With PET-MAD, quasi-harmonic to first order, at constant pressure (on a structure that the potential relaxed and DFT didn't), we obtain for InVMoO7 in R3 a heat capacity at constant pressure at 300 K by a learned potential of 186 J/(mol K). With PBEsol, harmonic, we obtain for K2Li2Th3P4 in P3m1 (element: K) a ratio of upper to lower edge frequency of the lowest phonon band gap (PBEsol, 1 if no gap) of 1.56, an E_ZPE from PBEsol phonons of 36.3 meV atom⁻¹, a S_vib (298 K, PBEsol) of 363 J/(mol K), an average K vibrational frequency (PBEsol) of 80 cm^-1 and a potassium mean force constant ⟨F⟩ calculated with PBEsol of 17 N/m. With PET-OMAD-S (machine-learned potential), we obtain for D022 TiAl3 (pressurized to 3 GPa) a softest optical mode frequency at q = 0 (negative if unstable) of 210.7 cm^-1, a direction-averaged CLTE at 300 K of 10.32 ×10⁻⁶ K⁻¹, an in-plane (⊥ c) coefficient of linear thermal expansion at 300 K of 9.524 ×10⁻⁶ K⁻¹, an α_c at 300 K of 11.92 ×10⁻⁶ K⁻¹, a Grüneisen parameter at 300 K of 1.479 and a heat capacity C_p at 300 K of 88.36 J/(mol K). Experiment gives TiAl3 (I4/mmm) at ambient pressure a linear thermal expansion coefficient of 14 10⁻⁶/K and a linear thermal expansion coefficient of 13.5 10⁻⁶/K. Experiment gives TiAl3 (I4/mmm) at ambient pressure a heat capacity of 98.38 J/(mol K) (298 K). Calculations on delafossite ScCuO2 in R-3m with LDA yield a softest optical mode frequency at q = 0 (negative if unstable) of 135.3 cm^-1, a direction-averaged CLTE at 300 K of 1.624 ×10⁻⁶ K⁻¹, an in-plane (⊥ c) coefficient of linear thermal expansion at 300 K of 4.698 ×10⁻⁶ K⁻¹, an α_c at 300 K of -4.522 ×10⁻⁶ K⁻¹, a Grüneisen parameter at 300 K of 0.282 and a heat capacity C_p at 300 K of 77.44 J/(mol K). With PET-OMAD-S (machine-learned potential), we obtain for B2 RuSi a direction-averaged CLTE at 300 K of 9.670 ×10⁻⁶ K⁻¹, a Grüneisen parameter at 300 K of 2.418, a heat capacity C_p at 300 K of 45.32 J/(mol K) and an entropy S at T = 298.15 K of 49.92 J/(mol K). With PBEsol, we obtain for α-Cr a direction-averaged CLTE at 300 K of 6.327 ×10⁻⁶ K⁻¹, a Grüneisen parameter at 300 K of 1.615, a heat capacity C_p at 300 K of 22.55 J/(mol K) and an entropy S at T = 298.15 K of 22.11 J/(mol K). When Cr (Im-3m) is measured, the linear thermal expansion coefficient is 6.2 10⁻⁶/K (bcc, 293 K), the Grüneisen parameter is 1.5 (bcc), the heat capacity is 24 J/(mol K) (bcc, 293 K) and the standard entropy is 23.77 J/(mol K). With PBEsol, we obtain for CuAgAl2S4 in I-4 a mean clamped-ion dielectric constant of 6.547, a direction-averaged CLTE at 300 K of 5.761 ×10⁻⁶ K⁻¹, a Grüneisen parameter at 300 K of 0.748, a heat capacity C_p at 300 K of 175.04 J/(mol K), an entropy S at T = 298.15 K of 231.20 J/(mol K) and a static refractive index n(0) averaged over directions of 2.559. Calculations on Heusler LiAg2Sn in Fm-3m with PBEsol yield a softest optical mode frequency at q = 0 (negative if unstable) of 88.37 cm^-1, a direction-averaged CLTE at 300 K of 23.33 ×10⁻⁶ K⁻¹, a Grüneisen parameter at 300 K of 2.322, a heat capacity C_p at 300 K of 99.92 J/(mol K) and an entropy S at T = 298.15 K of 169.20 J/(mol K). Calculations on SnB2O3F2 in P3 (element: Sn) with a learned potential, harmonic, at constant volume, on a structure that the potential relaxed and DFT didn't yield a harmonic heat capacity at 298 K by a learned potential of 124.0 J/(mol K). Calculations on OsIrSnAs3 in Pm (element: Sn) with a learned potential, harmonic, at constant volume, on a structure that the potential relaxed and DFT didn't yield a harmonic heat capacity at 298 K by a learned potential of 139.8 J/(mol K). With a learned potential, quasi-harmonic to first order, at constant pressure, on a structure that the potential relaxed and DFT didn't, we obtain for Au4Al in P2_13 a heat capacity at constant pressure at 300 K by a learned potential of 124.5 J/(mol K). With PBEsol, we obtain for rock-salt ScBi in Fm-3m a direction-averaged CLTE at 300 K of 12.21 ×10⁻⁶ K⁻¹, a Grüneisen parameter at 300 K of 1.562, a heat capacity C_p at 300 K of 49.12 J/(mol K) and an entropy S at T = 298.15 K of 81.22 J/(mol K). With r2SCAN, harmonic, we obtain for NiPtInSb in P3m1 a ratio of upper to lower edge energy of the lowest-energy phonon gap with the r2SCAN meta-GGA (taken as 1 if gapless) of 1.08, a ZPVE (r²SCAN) of 24.8 meV atom⁻¹ and a r2SCAN vibrational entropy at 298 K of 154.0 J/(mol K). Calculations on AgGaTe2 in I-42d with PET-OMAD-S (machine-learned potential) yield a softest optical mode frequency at q = 0 (negative if unstable) of 31.26 cm^-1, a direction-averaged CLTE at 300 K of 8.470 ×10⁻⁶ K⁻¹, a Grüneisen parameter at 300 K of 0.875, a heat capacity C_p at 300 K of 97.24 J/(mol K) and an entropy S at T = 298.15 K of 178.00 J/(mol K). When it is measured, the linear thermal expansion coefficient is 9.12 10⁻⁶/K (chalcopyrite, 301 K, average over axes, X-ray powder diffraction) and the standard entropy is 186.8 J/(mol K) (298 K, EMF). With PBEsol, we obtain for KTlO2 in R-3m a softest optical mode frequency at q = 0 (negative if unstable) of 104.2 cm^-1, a direction-averaged CLTE at 300 K of 15.04 ×10⁻⁶ K⁻¹, an in-plane (⊥ c) coefficient of linear thermal expansion at 300 K of 11.98 ×10⁻⁶ K⁻¹, an α_c at 300 K of 21.16 ×10⁻⁶ K⁻¹, a Grüneisen parameter at 300 K of 1.557 and a heat capacity C_p at 300 K of 90.76 J/(mol K). Calculations on K2Au2ZrTe4 in C222 with r2SCAN+rVV10, harmonic, at constant volume yield a r2SCAN harmonic phonon heat capacity at 298 K of 218.7 J/(mol K). With PBEsol, we obtain for B2 IrAl in Pm-3m a direction-averaged CLTE at 300 K of 7.734 ×10⁻⁶ K⁻¹, a Grüneisen parameter at 300 K of 2.062, a heat capacity C_p at 300 K of 45.44 J/(mol K) and an entropy S at T = 298.15 K of 54.24 J/(mol K). Calculations on Li2MoO4 in C2 with PBEsol, harmonic yield a ratio of upper to lower edge frequency of the lowest phonon band gap (PBEsol, 1 if no gap) of 1.48, an E_ZPE from PBEsol phonons of 73.3 meV atom⁻¹, a S_vib (298 K, PBEsol) of 137.2 J/(mol K) and an isochoric heat capacity at T = 298 K from harmonic lattice dynamics (DFT-PBEsol) of 127.4 J/(mol K). Experiment gives Li2MoO4 (R-3) a standard entropy of 135.9 J/(mol K) (298.15 K, low-temperature calorimetry) and a heat capacity of 132.4 J/(mol K) (298.15 K, low-temperature calorimetry). With PET-MAD, harmonic (on a structure that the potential relaxed and DFT didn't), we obtain for LiAuBi in F-43m an upper-to-lower edge frequency ratio of the lowest phonon band gap (machine-learning potential, 1 if no gap) of 2.08, a vibrational zero-point energy calculated with a machine learning force field of 25.8 meV atom⁻¹, a vibrational contribution to the entropy at T = 298 K (ML potential) of 125.7 J/(mol K) and a harmonic heat capacity at 298 K by a learned potential of 71.1 J/(mol K). With PBEsol, quasi-harmonic to first order, at constant pressure, with the electrons' part, if any, we obtain for YIr2P2 in P-3m1 a C_p at 300 K (PBEsol) of 115.0 J/(mol K). Calculations on HfTiH4 in P4/mmm with PBEsol yield a direction-averaged CLTE at 300 K of 5.475 ×10⁻⁶ K⁻¹, a Grüneisen parameter at 300 K of 1.211, a heat capacity C_p at 300 K of 57.678 J/(mol K) and an entropy S at T = 298.15 K of 67.80 J/(mol K). With PET-OMAD-S (machine-learned potential), we obtain for Sr2CaNBi in P4/mmm a direction-averaged CLTE at 300 K of 18.61 ×10⁻⁶ K⁻¹, a Grüneisen parameter at 300 K of 1.777, a heat capacity C_p at 300 K of 120.75 J/(mol K) and an entropy S at T = 298.15 K of 192.10 J/(mol K). With PET-OMAD-S (machine-learned potential), we obtain for face-centered cubic Pd (pressurized to 4 GPa) a direction-averaged CLTE at 300 K of 9.719 ×10⁻⁶ K⁻¹, a Grüneisen parameter at 300 K of 2.312, a heat capacity C_p at 300 K of 24.19 J/(mol K) and an entropy S at T = 298.15 K of 34.35 J/(mol K). In the lab, Pd (Fm-3m) at ambient pressure shows a heat capacity of 26.2 J/(mol K) (298.15 K) and a standard entropy of 8.9 cal/(mol K) (298 K). In the lab, Pd (fcc, Fm-3m) at ambient pressure shows a linear thermal expansion coefficient of 11.8 10⁻⁶/K (293 K) and a Grüneisen parameter of 2.23 (298 K, from expansion, compressibility and heat capacity). Calculations on Zr3Nb2AlSn3 in P63/mcm with a learned potential, quasi-harmonic to first order, at constant pressure, on a structure that the potential relaxed and DFT didn't yield a heat capacity at constant pressure at 300 K by a learned potential of 212.4 J/(mol K). Calculations on KBaZrNbO6 in F-43m with a learned potential, harmonic, at constant volume, on a structure that the potential relaxed and DFT didn't yield a harmonic heat capacity at 298 K by a learned potential of 204 J/(mol K). With PET-MAD, harmonic (on a structure that the potential relaxed and DFT didn't), we obtain for GeSi2O6 in I-42m an upper-to-lower edge frequency ratio of the lowest phonon band gap (machine-learning potential, 1 if no gap) of 1.05, a vibrational zero-point energy calculated with a machine learning force field of 94.8 meV atom⁻¹, a vibrational contribution to the entropy at T = 298 K (ML potential) of 144.0 J/(mol K) and a harmonic heat capacity at 298 K by a learned potential of 142.2 J/(mol K). Calculations on CaNiF6 in R-3 (temperature: 300) with self-consistent phonons (a learned potential corrected by PBEsol, on DFT's structure as the potential relaxed it when warm) yield a static ω_min in the superlattice (300 K, SCPH, PBEsol-corrected MLIP) of 30 cm^-1, a static-limit frequency of the softest cell-doubling zone-boundary mode at 300 K from SCPH with a PBEsol-corrected interatomic potential of 42 cm^-1, a static frequency ω of the lowest-lying q = 0 optical phonon at T = 300 K by SCPH on a PBEsol-corrected potential of 99 cm^-1, a σ^A(300 K) from SCPH with the geometry optimized by a PBEsol-corrected ML potential of 0.26, a vibrational free energy at 300 K (SCPH, PBEsol-corrected ML potential) of 20.9 meV atom⁻¹ and a S_vib(300 K) from SCPH with a PBEsol-corrected MLIP of 189.6 J/(mol K). With PBEsol, quasi-harmonic to first order, at constant pressure, with the electrons' part, if any, we obtain for LuNiCd7 in Cmcm a C_p at 300 K (PBEsol) of 233.1 J/(mol K). Calculations on BeB2C2 in P2_12_12_1 with a learned potential, quasi-harmonic to first order, at constant pressure, on a structure that the potential relaxed and DFT didn't yield a heat capacity at constant pressure at 300 K by a learned potential of 55.5 J/(mol K). Calculations on HfPdSi in F-43m with PET-OMAD-S (machine-learned potential) yield a softest optical mode frequency at q = 0 (negative if unstable) of 196.9 cm^-1, a direction-averaged CLTE at 300 K of 7.742 ×10⁻⁶ K⁻¹, a Grüneisen parameter at 300 K of 1.747, a heat capacity C_p at 300 K of 69.96 J/(mol K) and an entropy S at T = 298.15 K of 93.78 J/(mol K). With PET-OMat, harmonic, at constant volume, on a structure that the potential relaxed and DFT didn't, we obtain for Na2NiIrH6 in Fm-3m (element: H) a harmonic heat capacity at 298 K by a learned potential of 140 J/(mol K). Calculations on Sr2Y2P3H in R-3m (temperature: 300) with self-consistent phonons (a learned potential corrected by r2SCAN, on DFT's structure as the potential relaxed it when warm) yield a S_vib (300 K, SCPH, r2SCAN-corrected MLIP) of 233.6 J/(mol K) and a lowest temperature of dynamical stability from SCPH with an r2SCAN-corrected MLIP of 0.0 K.